GGA-PBEsol gives L12 MnNi3 (space group Pm-3m) a minimum optical phonon frequency ω_min at the Γ point (imaginary modes negative) of 223.5 cm^-1. r2SCAN+U predicts that lithium manganese hydroxyphosphate (space group P-1) has a ΔHf of -2.2 eV per atom. HSE06 + spin-orbit coupling predicts that electrons in Sr2CaMoO6 (space group Pmmn) has a maximum power factor per unit relaxation time (PF/τ) for Seebeck magnitudes ≥ 100 μV/K at 300 K of 15 ×10¹⁰ W/(m K² s). HSE predicts that CsAgAlF6 (space group C2) has an atomic volume of 19 Å³/atom. As measured, CsAgAlF6 (Pnma) has a volume of 15.37 Å³/atom (diffraction). r²SCAN predicts that MnBAsO (space group Pmc21) (at 6 GPa) has a magnetic moment per atom of 0.0 μB/atom. HSE gives Ga3Bi3Te4Se2 (space group P-1) an atomic volume of 30 Å³/atom. HSE gives RbK2InCl6 (space group R3) a theoretical direct gap Eg^dir of 5.41 eV and a theoretical energy gap including spin-orbit interaction of 5.31 eV. PBEsol+D3(BJ) gives Li5PSe (space group P4/mmm) a CBM effective mass of 0.47 m_e. r²SCAN predicts that Ac2Au4ZnSi3 (space group P-4m2) has an average QTAIM atomic volume of Ac of 24.0 Å3, an average QTAIM atomic volume of Au of 24.0 Å3, an average QTAIM atomic volume of Zn of 14.4 Å3 and an average QTAIM atomic volume of Si of 16.5 Å3. GGA-PBEsol gives InAl11O17 (space group P63/mmc) (+1% biaxial strain in the (10-10) plane) a minimum optical phonon frequency ω_min at the Γ point (imaginary modes negative) of 34.66 cm^-1, an orientationally averaged electronic relative permittivity εr,∞ of 3.270 and a n∞ (orientational average) of 1.808. r2SCAN+rVV10 with HSE06 band edges gives a Mg-site vacancy in chalcopyrite MgSnSb2 (in the growth that favours it most) a formation energy ΔEf with the Fermi level at the center of the bandgap of 1.32 eV. r²SCAN predicts that Y8FeIn3 (space group P6_3mc) has an Y 4d electron count per atom (filled states) of 2.0, an EF-referenced center of mass of the occupied Y 4d partial DOS of -1.32 eV, a Fe 3d electron count per atom (filled states) of 6.7, an EF-referenced center of mass of the occupied Fe 3d partial DOS of -2.11 eV, an In 5s electron count per atom (filled states) of 1.2 and an EF-referenced center of mass of the occupied In 5s partial DOS of -5.72 eV. GAM gives Cu3Au-type CrPt3 a near-Fermi-level density of states (DOS, window half-width ≈ 0.4 eV) of 1.252 states/eV per atom, a degree of spin polarisation around EF of 52.40 % and a largest on-site spin moment of 3.034 μB. In experiments on it, the ordered moment is 2.88 μB (for Cr, polarized neutron diffraction). r2SCAN+rVV10 predicts that a film of eulytine-type Bi4Ge3O12 (100) on tetragonal SnO (001) has a d_min (film–substrate) of 2.09 angstrom. r²SCAN gives NbMoRuCo (space group F-43m) (remark: doubtful) an atomic volume of 15 Å³/atom. r²SCAN predicts that palladium (space group Fm-3m) has a hyperbolic window width ΔE of 0.00 eV, a chroma in the L*a*b* color space of 2, a L* of 87.3, a redness (a*) of 2, a b* value of 1 and a lowest plasma energy Ep over electric-field directions of 7.42 eV. r²SCAN predicts that Ag4Al5 (space group P-1) has a near-Fermi-level density of states (DOS, window half-width ≈ 0.2 eV) of 0.287 states/eV per atom. r²SCAN predicts that LiErSe2 (space group R-3m) has a mean polar LO phonon energy of 33 meV. N12-SX predicts that a sheet of In2Si2P3Br3 (on the lattice of Al2Si2P3Br3) has a theoretical band gap Eg of 2.2 eV. MS1 gives In2B2AsSb3 (space group P-4m2) a ΔHf of 0.3 eV per atom. r²SCAN gives Ti3Ni2Au3 (space group P-62m) an unscreened Drude ħω_p of 3.10 eV, a smallest principal Drude plasma energy ħω_p of 1.92 eV, a lowest plasmon energy of 11.32 eV, a solar energy absorption of an opaque layer of 42 %, a T_vis of a 10 nm film of 18 % and an energy width ΔE of the hyperbolic window of 0.00 eV. r2SCAN+rVV10 gives CoHfS3 (space group P4/mmm) a magnetic moment per atom of 0.0 μB/atom. HSE predicts that NaCrAs2O7 (space group C2) has a theoretical band gap Eg of 4.6 eV. GAM gives Sc2Se3 (space group C2/m) a minimum optical phonon frequency ω_min at the Γ point (imaginary modes negative) of 53.42 cm^-1. r²SCAN gives YCoC (space group P4_2/mmc) (at 300 K) a median phonon mean free path for heat conduction of 53 nm, a κ-weighted median phonon speed of 2.8 km s⁻¹ and a median lifetime of heat-carrying phonons of 21 ps. GGA-PBEsol gives rutile germania a theoretical band gap Eg of 1.6 eV. As measured, it has a band gap of 4.68 eV (rutile, 10 K, optical absorption). r2SCAN with HSE06 band edges gives Ni on In's site in CaIn2O4 (space group Fd-3m) (in the growth that favours it most) a formation energy ΔEf with the Fermi level at the center of the bandgap of 0.92 eV. r²SCAN gives LaAl (space group Pbcm) a maximum ρλ over the transport axes of 73.7 ×10⁻¹⁶ Ω m². r2SCAN+rVV10 with HSE06 band edges predicts that the face-centered cubic Pt (110)/cubic GaP (110) interface (remark: this method failed a lab check: a barrier's change between two metals on one substrate) has a Schottky barrier to the conduction band of 1.16 eV and a Schottky barrier to the valence band of 1.05 eV. When Pt on GaP is measured, the Schottky barrier for electrons is 1.45 eV (300 K, n-type, highest reported value) and the Schottky barrier for holes is 0.84 eV ((110) face, laterally homogeneous, image-force corrected, I/V). r2SCAN+U predicts that Ba2CuMgSb2F14 (space group P-1) has a ΔHf of -3.1 eV per atom. perturbation theory (r2SCAN) predicts that Zn4SeS3 (space group Pmn21) has an AMSET input high-frequency relative permittivity of 5.6. vdW-DF-C09 predicts that a Sb atom occupying a S lattice site (site 1 of 2) in a sheet of TiS2I2 (1 in 12) (remark: doubtful) has an IP of 5.1 eV.